Ag2CuAl (P3m1) by PET-OMat-S (machine-learned potential) (remark: without LO-TO splitting) → highest Γ-point phonon frequency 288 cm-1
As2GaIn3P2 (No. 25) by DFT-r2SCAN (remark: without LO-TO splitting) → highest Γ-point phonon frequency 332 cm-1
Al2RuTa (No. 139), at the lattice parameters of TiTaAl2 by DFT-PBEsol (remark: without LO-TO splitting) → highest Γ-point phonon frequency 301 cm-1
Cs2NaBiCl6 (Fm-3m) by DFT-PBEsol (remark: without LO-TO splitting) → highest Γ-point phonon frequency 277 cm-1 [observed: Cs2NaBiCl6 (Fm-3m): highest zone-centre phonon 286 cm⁻¹ (film, Raman)]
AgO2Y (No. 194) by DFT-PBEsol (remark: without LO-TO splitting) → highest Γ-point phonon frequency 653 cm-1
alpha-N2SZr2, P = 8 GPa by DFT-PBEsol (remark: without LO-TO splitting) → highest Γ-point phonon frequency 626 cm-1
antiperovskite NSbSr3 by DFT-PBEsol (remark: without LO-TO splitting) → highest Γ-point phonon frequency 237 cm-1
B2FrO6Ta (No. 31) by DFT-r2SCAN (remark: without LO-TO splitting) → highest Γ-point phonon frequency 1525 cm-1
Ba2Te4Zr (No. 55) by r²SCAN+rVV10 (remark: without LO-TO splitting) → highest Γ-point phonon frequency 203 cm-1
Pb2Se3Sn (No. 139) by DFT-PBEsol (remark: without LO-TO splitting) → highest Γ-point phonon frequency 126 cm-1
B2 GaRu (No. 221) by DFT-PBE (remark: without LO-TO splitting) → highest Γ-point phonon frequency 208 cm-1
GeN2Zn (No. 166) by PBE+D3(BJ) (remark: without LO-TO splitting) → highest Γ-point phonon frequency 619 cm-1 [observed: GeN2Zn (Pna21): highest zone-centre phonon 785.9 cm⁻¹ (single crystal, polarized micro-Raman)]